Cu2VAsO7 [C2/c], random solid solution by r2SCAN → formation enthalpy -1.50 eV atom⁻¹
K2PrSmS4 [P2/m] by r²SCAN+rVV10 → VB1–VB2 splitting 0.00 eV
Hf2Mn3Si [C2/m] by r2SCAN (remark: metallic, and in good metals electrons carry most of the heat) → Pugh ratio (K/G) 1.06, vl 4.97 km s⁻¹, vt 3.22 km s⁻¹, vm 3.53 km s⁻¹, T_Debye 425 K, lower limit of lattice thermal conductivity 1.0 W m⁻¹ K⁻¹
CaMg2Al2N4 [Cm] by r2SCAN → average volume per atom 11.9 Å^3/atom
Y3ZrO6 [R-3] by HSE06 with spin-orbit coupling → HSE06 spin splitting at the conduction band minimum 0.000 meV, HSE06 band gap including spin-orbit coupling 0.43 eV, spin splitting at the top of the valence band with the HSE06 hybrid functional 0.000 meV, linear-in-k spin-splitting parameter of the valence band edge from HSE06 0.00 eV Å, CBM k-linear spin-splitting strength (HSE06+SOC) 0.00 eV Å, direct–fundamental bandgap difference ΔEg in HSE06 with SOC 0.63 eV
K3Sb(10-11)/cubic C(110) interface by r²SCAN+rVV10 → shortest distance across the interface 2.93 angstrom
CrHfSnO6 [P-31c] by r²SCAN+U → number of 5p electrons per tin atom in filled states 0.9, occupied Sn 5p band centre relative to the VBM -4.73 eV, number of 2p electrons per oxygen atom in filled states 4.9, occupied O 2p band centre relative to the VBM -2.94 eV
NaBa2Cu3S5 [C2/m] by r2SCAN → n-type DOS effective mass 3.2 m_0, CB effective density of states at room temperature 1.4e+20 cm⁻³, energy separation to the next conduction band 0.09 eV, effective hole mass 1.7 m_0, valence band DOS mass 3.4 m_0, effective DOS Nv (T = 300 K) 1.6e+20 cm⁻³
Sr [Fm-3m] by PBE → polycrystalline shear modulus G 6.46 GPa, Young's modulus (isotropic average) 16.3 GPa, Poisson's ratio (polycrystalline average) 0.257, C11 14.2 GPa, C12 9.6 GPa, C13 9.6 GPa [experiment: shear modulus 6.1 GPa (fcc), Young's modulus 16 GPa (fcc), Poisson's ratio 0.28 (α (A1), 298 K), C11 17 GPa (from measured phonon spectra), C12 12.04 GPa (from measured phonon spectra)]
SiTe2(01-11) on cubic GeTe(100) by r²SCAN+rVV10 with HSE06 band edges (remark: this method failed a lab check: a barrier's change between two metals on one substrate) → Schottky barrier to the conduction band 0.62 eV, Schottky barrier to the valence band -0.33 eV
Sc4InGaC2 [P-6m2] by r2SCAN → distance between the nearest scandium and carbon atoms 2.26 angstrom, distance between the nearest scandium and gallium atoms 3.05 angstrom, distance between the nearest scandium and indium atoms 3.28 angstrom
BaMnRhAs2 [I-4m2] by r2SCAN → magnetization M 0.00 μB/atom
MgCdGe2As4 [I-4], H_i defect by r²SCAN+rVV10 with HSE06 band edges → transition level (1+/1−) above Ev 0.88 eV, transition level (1+/1−) below Ec 0.23 eV
wurtzite BeO, V_O defect by r²SCAN with HSE06 band edges (remark: further charges may be stable) → free-to-bound emission linewidth at room temperature (electron capture in charge state +1) 0.96 eV
CrO2 [Pnma] by r²SCAN+U → reflectance dip wavelength 550 nm, R_min at the reflectivity dip 9 %
Li3Ba2TaN4 [C2/c] by r²SCANh → theoretical electronic band gap 3.44 eV